Calculated properties

## AlSb, -3.6% biaxial strain parallel to (001)
HSE06 results
calculated E_g (direct): 2.438 eV
energy difference ΔE with respect to the unstrained lattice: 23.18 meV/atom
mean biaxial stress (tension positive): -3.630 GPa
measured: unstrained AlSb (F-43m): smallest direct gap 2.22 eV (300 K)

## orthorhombic AsB2GaN2 (No. 42)
LAK results
calculated E_g (direct): 1.606 eV

## MnGaSi (Pnma)
HSEsol results
calculated E_g (direct): 1.952 eV

## CaIrO3-type MgO3Si, -2% biaxial strain parallel to (001)
LDA results
calculated E_g (direct): 5.515 eV
measured: unstrained MgO3Si (enstatite, Pbca): band gap 8.8 eV (300 K, normal-incidence specular reflectance)

## monoclinic Br2Cl2I2Rb2Te (No. 12), -4.5% [010] uniaxial strain, lateral dimensions fixed
TASK results
calculated E_g (direct): 2.795 eV

## BeCdHgSe3 (P3m1), +1% biaxial strain in the (0001) plane, other dimensions held
HSE06 results
calculated E_g (direct): 1.202 eV
harmonic mean of the directional hole effective masses: 0.260 m₀
energy difference ΔE with respect to the unstrained lattice: 1.560 meV/atom
mean biaxial stress (tension positive): 1.097 GPa

## cubic AlCsH6NaRb (No. 216), +1% biaxial strain parallel to (001)
PBEsol results
calculated E_g (direct): 2.510 eV

## monoclinic Se7Si2Y2 (No. 12)
LDA results
calculated E_g (direct): 0.919 eV

## orthorhombic Ge2N2O (No. 36), [100]–[010] shear strain: +1.12%
LDA results
calculated E_g (direct): 2.991 eV

## Sc4Si3GeO14 (Pm)
r2SCAN+rVV10 results
calculated E_g (direct): 5.202 eV

## alpha-NO2
r2SCAN+D3(BJ) results
calculated E_g (direct): 3.069 eV

## Al3N2As (Cmc21), +1.5% biaxial strain in the (001) plane
HSE06 results
calculated E_g (direct): 2.889 eV
harmonic mean of the directional hole effective masses: 0.925 m₀
energy difference ΔE with respect to the unstrained lattice: 5.913 meV/atom
mean biaxial stress (tension positive): 4.671 GPa

## alpha-B (No. 166), (11-20) plane strained biaxially by +2.4%, remaining dimensions unchanged
PBE0 results
calculated E_g (direct): 3.267 eV
measured: B (amorphous): smallest direct gap 1.38 eV (film, from spectral dependence of imaginary permittivity, optical constants)

## zinc-blende GaN (F-43m), +2.4% biaxial strain in the (110) plane
HSE12s results
calculated E_g (direct): 2.783 eV
measured: unstrained GaN (zincblende, F-43m): band gap 3.23 eV (298 K)

## trigonal NiO6SSr (No. 149), +0.5% biaxial strain parallel to (0001)
HSE06 results
calculated E_g (direct): 3.058 eV
energy difference ΔE with respect to the unstrained lattice: 0.512 meV/atom
mean biaxial stress (tension positive): 1.766 GPa

## AlAs, -1.5% strain applied along the [110] axis
PBEsol results
calculated E_g (direct): 1.859 eV
measured: unstrained AlAs (zincblende, F-43m): smallest direct gap 3.02 eV (300 K, earlier measurement quoted from literature)

## monoclinic CsFH (No. 12), -1.5% strain applied along the [100] axis
vdW-DF3-opt1 results
calculated E_g (direct): 5.489 eV

## orthorhombic CH3SiNO (No. 62), pressurized to 6 GPa
r2SCAN+D3(BJ) results
calculated E_g (direct): 5.658 eV

## Ba2CdH6 (Fm-3m), on the lattice of Ba2MgH6
HSE06 results
calculated E_g (direct): 2.576 eV

## rhombohedral N4Zr3 (No. 166)
LDA results
calculated E_g (direct): 1.097 eV
measured: N4Zr3 (cubic (c-N4Zr3), I-43d): band gap 1.6 eV

## CsTaAs2O8 (C2/m), -1% biaxial strain in the (010) plane
HSE06 results
calculated E_g (direct): 5.008 eV
energy difference ΔE with respect to the unstrained lattice: 0.760 meV/atom
mean biaxial stress (tension positive): -0.415 GPa

## monoclinic ordered Zn0.5Hg0.5Se (No. 8)
TPSSh results
calculated E_g (direct): 0.707 eV

## Ag3Zn6Ga2BO12 (I222), +2.25% biaxial strain in the (010) plane, other dimensions held
HSE06 results
calculated E_g (direct): 1.598 eV

## orthorhombic GaS (No. 58), +2% strain applied along the [100] axis
r2SCAN+D4 results
calculated E_g (direct): 2.494 eV
measured: unstrained GaS (P63/mmc): smallest direct gap 3.05 eV

## trigonal CsF6KPb (No. 149)
SCAN+rVV10 results
calculated E_g (direct): 4.516 eV

## (0 1 0) orthorhombic ordered CdS0.5Te0.5 surface (No. 26), t_film = 7.5 Å
HISS+SOC results
calculated E_g (direct): 1.951 eV

## tetragonal GaNbO6Sr2 (No. 87)
DD-RSH-CAM results
calculated E_g (direct): 6.139 eV
measured: band gap 3.8 eV (powder, diffuse reflectance)

## scheelite-type LuO4V, +2.4% biaxial strain parallel to (110)
LDA results
calculated E_g (direct): 2.387 eV
measured: unstrained LuO4V (I41/amd): band gap 3.79 eV (normal-incidence reflectance maximum)

## cubic Xe (No. 229)
GW (G0W0 from PBEsol) results
calculated E_g (direct): 9.516 eV
measured: Xe (Fm-3m): band gap 9.3 eV (6 K, Wannier fit to the exciton series in reflectivity)

## triclinic BrCsF3OTa (No. 1)
rVV10 results
calculated E_g (direct): 3.057 eV

## MgSiPAs, (010) film, about 8 Å thick ({110} on the underlying tetragonal axes), with Bi for the outermost As
mBEEF results
calculated E_g (direct): 1.103 eV

## orthorhombic ordered Sn0.5Si0.5N (No. 46), pressurized to 5 GPa
AM05 results
calculated E_g (direct): 1.549 eV